Simulation summary

formula	space group	case	theory	remark	result	measured
Bi5Os2O12	C2/m, no. 12	189Os Mössbauer spectrum	DFT (r2SCAN)	-	Os IS (vs. 189Ir source) 0.46 mm/s	-
SnGe4O9	P321, no. 150	-	hybrid DFT (HSE06)	-	formation energy from the elements -1.56 eV atom⁻¹	-
GaCr3TiSe8	R3m	at 600 K	DFT (r2SCAN)	-	cubic anharmonic force as a percentage of the harmonic force at classical thermal displacements 24; percentage of the inverse lifetime of heat-carrying phonons due to four-phonon collisions 6; percentage of κ_lat carried by phonon coherences 4	-
Sr3Ag2Zn2P4	P-3m1, no. 164	+2.4% biaxial (10-10) strain at constant perpendicular cell length	vdW-DF-cx	-	density of electronic states g(E) within roughly 0.4 eV on either side of the Fermi level 0.081 states/eV per atom	-
CeCuIn	P-62m, no. 189	-	DFT (r2SCAN)	-	D(EF) 0.74 per eV per atom	-
YSc4N5	P4/nmm, no. 129	-	DFT (r2SCAN)	-	density ρ 4.65 g/cm^3; signed distance to the hull of all other phases (positive above) 46 meV per atom; cohesion energy 6.51 eV atom⁻¹	-
antifluorite K2PtCl6	Fm-3m	interstitial Li, in equilibrium with the phases into which the crystal would decompose	r2SCAN+rVV10 with HSE06 band edges	further charges may be stable	defect formation energy of the +1 charge state for EF at the valence band edge -1.21 eV; defect formation energy of the 0 charge state for EF at the valence band edge 0.93 eV	-
15R-SiC	R3m	-	DFT (r2SCAN)	-	rigidity modulus 202 GPa; Young's modulus (Y) 469 GPa; Poisson's ratio ν 0.16; density ρ 3.22 g/cm^3; bulk modulus of elasticity 228 GPa; universal anisotropy factor AU 0.13	Young's modulus 442 GPa (15R, single crystal, 298 K, nanoindentation, Lely platelet), density 3.21 g/cm³ (15R), bulk modulus 224 GPa (15R, XRD); SiC (alpha, P63mc): shear modulus 178 GPa (ceramic, 298 K, sintered, >98 wt% SiC, bulk density 3.14-3.18 g/cm3); SiC (phase not stated): Poisson's ratio 0.17 (ceramic grade SiC-1)
Ba4Mg2Sb3As	Cm	-	DFT (PBEsol)	-	lowest zone-center optical phonon frequency (negative if imaginary) 46.21 cm⁻¹	-
amorphous Al–Si–O (25 at.% Al, 12.5 at.% Si and 62.5 at.% O)	-	Zn-for-Al substitution, averaged over sites, EF = E_VBM, μ_Zn from hcp Zn and μ_Al from fcc Al	DFT (r2SCAN)	the same calculation in HSE06 failed its lab check; a learned potential made the glass	formation energy of the 0 charge state 5.73 eV; formation energy of the -1 charge state 6.10 eV	-
C10H6I2	Cc	-	r2SCAN+rVV10	-	⟨q_Bader⟩(C) -0.07 e; ⟨q_Bader⟩(H) 0.07 e; ⟨q_Bader⟩(I) 0.14 e	-
CdGe2O5	P-1, no. 2	-	BSE on r2SCAN	-	oxygen K-edge XANES linear dichroic signal 1.71 Mb; energy of the first O K-edge peak below the conduction band minimum (BSE) -1.6 eV	-
HgZnS2	P3m1, no. 156	-	hybrid DFT (HSE06)	-	theoretical bandgap 1.44 eV	-
GdIn3	Pm-3m, no. 221	-	optB86b-vdW	-	unit-cell parameter a 4.627 Å	a = 4.607 Å (single crystal, 295 K, X-ray diffraction)
ZnBeSi2N4	I-4, no. 82	-	DFT (r2SCAN)	-	ion-clamped dielectric constant 4.61; ε0 − ε∞ 4.34; index of refraction 2.15; birefringence 0.002; sub-bandgap reflectance 0.133; electronic contribution to the polarizability 9.67 Å³ per formula unit	-
ZrTiAs	I4/mmm, no. 139	-	DFT (r2SCAN)	-	average linear thermal expansivity at T = 300 K 7.9 ×10⁻⁶ K⁻¹; mean CLTE, 300 K to 1000 K 8.5 ×10⁻⁶ K⁻¹; mean linear CTE at 300 K (full QHA) 8.2 ×10⁻⁶ K⁻¹; thermal expansivity due to electrons 0.1 ×10⁻⁶ K⁻¹; Grüneisen parameter γ at 300 K 1.55; thermal pressure coefficient γV at 300 K 3.4 MPa/K	-
Mg4MnSe5	Cm	-	r2SCAN+rVV10	-	⟨q_Bader⟩(Mg) 1.65 e; ⟨q_Bader⟩(Mn) 1.14 e; ⟨q_Bader⟩(Se) -1.55 e	-
Ti3Bi	Pm-3n, no. 223	-	DFT (r2SCAN)	-	cell volume per atom 18.5 Å3/atom	-
Ce2TeF4	R-3m, no. 166	-	r2SCAN+U	-	density of states effective mass for electrons 44 m₀; Nc at 300 K 7.4e+21 per cm³; spacing of the two lowest conduction bands in the spin channel of the CBM 0.00 eV; effective mass of holes 0.91 m₀; hole DOS mass mdh 2.3 m₀; effective valence band density of states (300 K) 8.6e+19 per cm³	-
KCuGaF6	P2_1/c, no. 14	-	DFT (r2SCAN)	-	dNN(Ga–F) 1.85 Å; dNN(Cu–F) 1.88 Å; dNN(K–F) 2.80 Å	-
RuAl (110) contact to Y2O3 (110)	-	-	r2SCAN+rVV10 with HSE06 band edges	this method failed a lab check: a barrier's change between two metals on one substrate	n-type Schottky barrier 2.16 eV; p-type Schottky barrier 3.52 eV	-
RbLiPbI4	P2_1/m, no. 11	-	r2SCAN+rVV10	-	formation energy from the elements -1.17 eV atom⁻¹	-
Y2Ni7	R-3m	-	DFT (r2SCAN)	-	relative change in magnetic moment per unit volumetric strain, (dM/M)/(dV/V) 2.22; bulk modulus of elasticity 150 GPa	-
PbAs2O4	P2_1/c, no. 14	(001) facet	DFT (r2SCAN)	-	surface energy per unit area 0.26 J/m2	-